formula; space group; case; theory; result; experimental value
LaIrIn5; P4/mmm, #123; -; r2SCAN; "unscreened plasma frequency 4.7 eV; root-mean-square Fermi velocity 0.81 ×10⁶ m/s; Fermi-level density of states g(E_F) summed over spin 0.32 per eV per atom; dimensionless electron–phonon coupling (EPC) strength λ 0.29; electron–phonon transport coupling constant λ_tr 0.29; phonon energy at 50% of the integrated transport EPC strength λ_tr 11 meV"; -
Ca3As2P; P-62m; -; SevenNet-0 (machine-learned potential); "C44 19.54 GPa; Poisson's ratio from the Hill-averaged bulk and shear moduli 0.315; longitudinal wave speed c_L in a polycrystal 4.855 km s⁻¹; speed of sound (shear waves, polycrystal) 2.522 km s⁻¹; Debye temperature derived from elastic moduli 283.3 K"; -
K2ScIO6; R-3m, #166; -; r2SCAN; CBM effective mass 2.30 m₀; -
ZrIrSi; Pnma; -; r2SCAN; "theoretical density 10.75 g/cm3; mean distance to the closest neighbouring atom 2.566 Å; unit cell dimension a 6.568 Å; b-axis length 3.962 Å; c-axis lattice parameter 7.395 Å; avg. distance from Si to its 9 NNs 2.657 Å"; a = 6.557, b = 3.942, c = 7.413 Å (orthorhombic Co2Si-type, Pnma setting, powder X-ray diffraction, on the paper's own axes)
MgPd3P2; C2/m; -; r2SCAN; "Pd 4d PDOS at E_F (states/eV/Pd atom) 0.23; P 3p PDOS at E_F (states/eV/P atom) 0.33"; -
InGa6P4Sb3; Cm; +1.5% uniaxial strain along [010]; WC; "onset energy of strong light absorption (abs. coeff. 10/μm) 1.603 eV; reflectance at 589 nm 43.41 %; optical constant n at 589 nm 4.437; extinction coefficient k at 589 nm 1.341; optical constant n at 193 nm 0.867; extinction coefficient k at 193 nm 2.430"; -
TiTa4Fe5; P4/mmm, #123; -; r2SCAN; "free-carrier plasma frequency 4.59 eV; RMS Fermi velocity 4.37 ×10⁵ m/s; ρ_0 × λ 10.7 ×10⁻¹⁶ Ω m²; minimum plasma frequency 4.37 eV; plasma frequency along the direction where it is highest 4.70 eV; figure of merit ρλ along the optimal transport axis 10.2 ×10⁻¹⁶ Ω m²"; -
Ag5SiO4; Pnnm, #58; (010) slab, outermost layer O, subsurface 2 O; r2SCAN; outward relaxation of surface O atoms relative to the slab center -0.20 Å; -
K2Cu2AuI6; C2/m; -; r2SCAN+rVV10; "nearest-neighbour Cu–I distance 2.50 Å; nearest-neighbour Au–I distance 2.77 Å; nearest-neighbour K–I distance 3.46 Å"; -
Y2Ir3Al9; C2/c, #15; -; r2SCAN; ρλ product along the least favorable axis 43.6 ×10⁻¹⁶ Ω m²; -
CsRbSiS3; C2/m, #12; -; HSE06; "calculated smallest direct band-gap energy E_g,dir 4.02 eV; calculated E_g (with SOC) 3.99 eV"; -
FeNbO4; I4_1md, #109; -; r2SCAN+U; formation energy -2.44 eV/atom; -
Fe5Ge2; P6_3cm, #185; -; r2SCAN; "Fe 3d PDOS at E_F (states/eV/Fe atom) 0.59; Ge 4s PDOS at E_F (states/eV/Ge atom) 0.027; Ge 4p PDOS at E_F (states/eV/Ge atom) 0.18"; -
Fr2WBr6; Fm-3m, #225; -; r2SCAN+U+rVV10 shifted to the HSE06 gap; "RI (long-wavelength limit) 2.05; high-frequency dielectric constant 4.21; optical constant n at 589 nm 2.33; direct absorption edge (α = 1 μm⁻¹) 1.46 eV; calculated absorption onset relative to the band gap 0.15 eV; direct absorption edge (α = 10 μm⁻¹) 3.91 eV"; -
Pd5AuSb; P4/mmm, #123; -; SCAN; average DOS within approximately ±0.2 eV of the Fermi level 0.506 states/eV per atom; -
Ti3Pd2Si3; Cmcm, #63; -; r2SCAN; "reflectance at 450 nm 47 %; reflectance at 550 nm 50 %; reflectance at 633 nm 52 %; reflectance at 650 nm 53 %"; -